Values from experiment

## C10H7N (P-1, Z = 4, 293 K, diffraction)
Measured results
volume of the conventional unit cell: 664.3 Å³

## NiIn (ε, B35, P6/mmm, 6 atoms per cell, phase stable below 840 C)
Measured results
volume of the conventional unit cell: 101.6 Å³

## KDyS2 (α-NaFeO2 type, R-3m, hexagonal axes, 12 atoms per cell, X-ray diffraction)
Measured results
volume of the conventional unit cell: 307 Å³

## Zr4Fe2N (eta (filled Ti2Ni type), Fd-3m, 112 atoms per cell)
Measured results
volume of the conventional unit cell: 1816 Å³

## ZrSe2Cl12 (Fdd2, Z = 8, diffraction)
Measured results
volume of the conventional unit cell: 3271 Å³

## AgBr (Fm-3m, 8 atoms per cell)
Measured results
volume of the conventional unit cell: 191.1 Å³

## TlSbTe2 (CsCl2I type, R-3m, hexagonal axes, 12 atoms per cell)
Measured results
volume of the conventional unit cell: 395.1 Å³

## CdH4C2N4Cl2 (P21/c, Z = 4, 298 K, diffraction)
Measured results
volume of the conventional unit cell: 655.8 Å³

## Sm3GaO6 (Cmc21, 40 atoms per cell, diffraction)
Measured results
volume of the conventional unit cell: 571.2 Å³

## CsCuBr3 (C2221, Z = 8, diffraction)
Measured results
volume of the conventional unit cell: 1239 Å³

## CsGa3 (I-4m2, Z = 6, diffraction)
Measured results
volume of the conventional unit cell: 646.9 Å³

## Th3Al2 (U3Si2 type, P4/mbm, 10 atoms per cell)
Measured results
volume of the conventional unit cell: 278.4 Å³

## Sr2CuWO6 (I4/m, 20 atoms per cell, 300 K, neutron powder diffraction)
Measured results
volume of the conventional unit cell: 248.1 Å³

## NaCrS2 (F5_1, R-3m, hexagonal axes, 12 atoms per cell)
Measured results
volume of the conventional unit cell: 213.5 Å³

## EuFBr (PbFCl type, P4/nmm, 6 atoms per cell)
Measured results
volume of the conventional unit cell: 130.2 Å³

## MnP2H12C6O14 (P-1, Z = 1, diffraction)
Measured results
volume of the conventional unit cell: 343.8 Å³